Simulation summary

hexagonal perovskite barium nickelate, uniaxial [0001] strain of -2%; r²SCAN+rVV10; mean atomic volume 13 Å^3/atom; vs experimental value: unstrained BaNiO3 (P63/mmc): volume 13.20 Å³/atom (diffraction)
SnZnCu₂TeSe₃ (space group Cm), holes; r²SCAN with spin–orbit coupling (remark: The undoped crystal's own electrons and holes change the coefficient by 10 μV/K or more up to 10¹⁹ per cm³ at 300 K, up to 10²⁰ at 600 K and up to 10²⁰ at 900 K, and the second set's often at heavier doping and lower temperature too. Those values, of which some even have their sign reversed, hang on the overlap, and on giving electrons and holes the same relaxation time. r2SCAN can close a real gap. HSE06 gives these bands a gap of 0.48 eV); Seebeck coefficient at room temperature and a carrier concentration of 1e+18 cm⁻³ -21 uV/K; Seebeck coefficient at room temperature and a carrier concentration of 1e+19 cm⁻³ 76 uV/K; Seebeck coefficient at room temperature and a carrier concentration of 1e+20 cm⁻³ 107 uV/K; Seebeck coefficient at room temperature and a carrier concentration of 1e+21 cm⁻³ 55 uV/K
fergusonite-type neodymium tantalate; r²SCAN0; ΔEf -3.6 eV atom⁻¹
GeSi3O8 (space group P3221), Si on Ge's site, in the growth that favours it most; r²SCAN with HSE06 band edges (remark: further charges may be stable; Its formation energy is below zero at every Fermi level, so either the crystal takes up this defect in bulk, or a competing phase that would limit it isn't listed); midgap formation energy -0.42 eV
zinc-blende gallium(III) phosphide, interstitial zinc (Znᵢ) diffusion, neutral; RPA+ on r²SCAN's orbitals; migration energy Em for 3D transport 1.10 eV
InFe₂BiO₆ (space group R3); r²SCAN+U and HSE06; electronic part of the relative permittivity (εel) 5.89; lattice contribution to the static dielectric constant 21.5; optical refractive index 2.43; birefringence Δn 0.135; reflectance R (hν < Eg) 0.173; clamped-ion polarisability 17.6 Å³ per formula unit
Se₂F (space group P1); r²SCAN and r²SCAN+rVV10 (remark: signs depend on the cell's orientation); linear EO (Pockels) coefficient r42 1.82 pm/V; linear EO (Pockels) coefficient r21 1.67 pm/V; linear EO (Pockels) coefficient r52 1.61 pm/V; linear EO (Pockels) coefficient r63 1.29 pm/V; linear EO (Pockels) coefficient r41 0.97 pm/V; linear EO (Pockels) coefficient r62 0.38 pm/V
Ga₆Ba₂O₁₁ (space group Pnnm), oxygen-site chlorine, Wyckoff position 4g (0.06, 0.3, 0); r²SCAN with HSE06 band edges (remark: further charges may be stable); (+1/-1) transition level above the valence band 3.97 eV; (+1/-1) transition level below the conduction band 0.57 eV
Fe₂₁Mn₂B₆ (space group Fm3̄m); DFT-r2SCAN; density 7.35 g/cm³
AlNaP₂S₆ (space group Fdd2); r²SCAN with spin–orbit coupling; electronic band gap at the r2SCAN+SOC level 3.05 eV
SrCa2P (space group R-3m); r²SCAN+rVV10; width of the photon-energy range with hyperbolic dispersion 0.00 eV; average interband dielectric loss factor ε″ over the 800–2500 nm band 15
Mn₃NiO₈ (space group R3̄m); r²SCAN+U+rVV10; B/G ratio 1.51; vl 5.66 km/s; transverse wave speed cT 3.35 km/s; average sound velocity 3.71 km/s; θ_Debye 508 K; amorphous limit of the lattice thermal conductivity 1.5 W m⁻¹ K⁻¹
Zn₂CuK₃F₉ (space group C2/m); r²SCAN+U; occupation n_3p per K atom 6.0; potassium 3p band centre (filled states only, valence band top at zero) -11.17 eV; occupation n_3d per Cu atom 9.1; copper 3d band centre (filled states only, valence band top at zero) -3.35 eV; occupation n_3d per Zn atom 10; zinc 3d band centre (filled states only, valence band top at zero) -3.74 eV
BaSiSb₂(110) slab (space group I4̄2d); r²SCAN+rVV10; surface energy σ 0.5 J m⁻²
AlHgMgCuTe₄ (space group I4̄); DFT-HSE06; calculated bandgap 1.7 eV
Y₂SiP (space group Cmcm); DFT-r2SCAN; mean atomic volume 23 Å^3/atom
sulfuric acid (H₂SO₄) (space group C2/c); r²SCAN+rVV10; shortest H–O bond length 1.00 angstrom; shortest S–O bond length 1.43 angstrom
Mo₂PaAcO₈ (space group I4̄); r²SCAN+U; mean atomic volume 13 Å^3/atom
crystalline RuTa/Al₂O₃, interfacial oxygen 2 nm⁻²; DFT-r2SCAN (remark: a learned potential made the glass); vacuum work function of the separated metal slab 4.673 eV; unrelaxed work of separation 2.782 J m⁻²
ScSbS₃ (space group P2₁/m), electrons; r²SCAN with spin–orbit coupling (remark: The undoped crystal's own electrons and holes change the coefficient by 10 μV/K or more up to 10¹⁸ per cm³ at 900 K, and the second set's often at heavier doping and lower temperature too. Those values hang on the gap, and on giving electrons and holes the same relaxation time. r2SCAN usually makes a gap too narrow. HSE06 gives these bands a gap of 1.31 eV); Seebeck coefficient at 600 K and a carrier concentration of 1e+18 cm⁻³ -599 uV/K; Seebeck coefficient at 600 K and a carrier concentration of 1e+19 cm⁻³ -401 uV/K; Seebeck coefficient at 600 K and a carrier concentration of 1e+20 cm⁻³ -209 uV/K; Seebeck coefficient at 600 K and a carrier concentration of 1e+21 cm⁻³ -48 uV/K
Pb2OFI (space group Cmme); r²SCAN+rVV10; ΔEf -1.7 eV atom⁻¹
RuSb (space group Pnma); DFT-r2SCAN; shortest Ru–Sb bond length 2.62 angstrom
titanium(IV) sulfide (TiS₂) (space group P6₃mc); r²SCAN+rVV10 and r²SCAN; maximum longitudinal piezoelectric coefficient e33* 0.14 C/m²; largest longitudinal piezoelectric modulus d 3.5 pC/N; highest shear-mode piezoelectric charge coefficient 3.3 pC/N; unsigned hydrostatic piezo coefficient dh 3.7 pC/N; maximum longitudinal piezoelectric voltage coefficient 56.8 mV m/N; largest squared thickness coupling factor 0.8 %
CrSrTeO₆ (space group P3̄1c); r²SCAN and HSE06; electronic part of the relative permittivity (εel) 3.74; lattice contribution to the static dielectric constant 7.21; optical refractive index 1.93; birefringence Δn 0.310; reflectance R (hν < Eg) 0.101; clamped-ion polarisability 14.0 Å³ per formula unit